What is the ionization energy of Cr? It is 653 kJ/mol. The element Mo has an ionization energy of 684 kJ/mol. The ionization energy of the Ta atom is 728 kJ/mol. P's ionization energy is 1012 kJ/mol. The ionization energy of Ca is 590 kJ/mol. Ce has an ionization energy of 534 kJ/mol.